First-principles data

MnAg₂Cl₄ (P3̄m1) by r2SCAN+U+rVV10 -> total magnetic moment per atom 0.00 μB/atom
CdNaSb (F4̄3m) by r2SCAN+rVV10 -> formation energy -0.36 eV/atom
(0001) surface of ruthenium after addition of 1 B and 2 C (geometry 958944) by r2SCAN -> energy relative to the starting structure -0.30 eV
MgSrSi (Pnma) by r2SCAN -> formation energy -0.47 eV/atom
alpha-ThSi2-type CaSi₂ by PBE -> DOS within ~0.2 eV of EF 0.273 states/eV per atom
KCu2VS4 (Ama2) by r2SCAN -> cell volume per atom 22.1 A^3/atom
AgZn2GaTe4 (Pmn21) by r2SCAN+rVV10 -> mh* along the heaviest direction 1.10 m0, splitting between the top two valence bands at the VBM 0.04 eV, closest approach in energy of the next band to the lowest conduction band in the vicinity of the CBM 0.28 eV, smallest separation ΔE_min to the next band for near-edge hole states 0.00 eV, energy separation between the CBM and the opposite-spin conduction band edge 0.00 eV, magnitude of the exchange splitting of the valence band edge 0.00 eV
GaAl2N3 (I-4m2) by PBE -> cell volume per atom 11.0 A^3/atom
CoF3 (C2/c), double counting: following, kelvin: 600 by PBEsol+DMFT at 600 K, paramagnetic -> energy gap from paramagnetic DMFT 4.0 eV, maximum single-axis long-lived local moment of the paramagnetic phase from DMFT 3.8 Bohr magnetons, largest equal-time local moment ⟨m_z²⟩^(1/2) from dynamical mean-field theory (DMFT) 3.83 Bohr magnetons
Sn₃PO₄F₃ (R3) by DD-r2SCANH with spin-orbit coupling -> theoretical energy band gap 6.12 eV; vs experimental value: optical gap = 4.31 eV (at room temperature, by diffuse reflectance, on a powder)
NaN₃ (R3̄m), at 3 GPa by PET-OMat-S (machine-learned potential) -> minimum optical phonon frequency ω_min at the Γ point (imaginary modes negative) 141.0 cm^-1
MnRb₃H₅ (I4/mcm) by r2SCAN+rVV10 -> largest atomic magnetic moment 3.42 Bohr magnetons, saturation magnetisation μ_0M_s 0.00 T, magnetic energy difference ΔE = E_other − EFM (lowest-energy other order) -14 meV per magnetic atom
3R-MoS₂ (R3m), 2D slab, 1 layer by PBE+D3(BJ) -> cleavage energy Ecl 0.53 J/m^2
MoNbS₄ (C2/m), 2D slab, 1 layer by LDA -> cleavage energy Ecl 0.35 J/m^2
Cs3Sb (P63/mmc) by TASK -> theoretical energy band gap 1.97 eV; vs experimental value: Cs3Sb (cubic): band gap = 1.6 eV
rock-salt TaC by PBE -> cell volume per atom 11.2 A^3/atom; vs experimental value: volume = 11.04 Å³/atom (diffraction)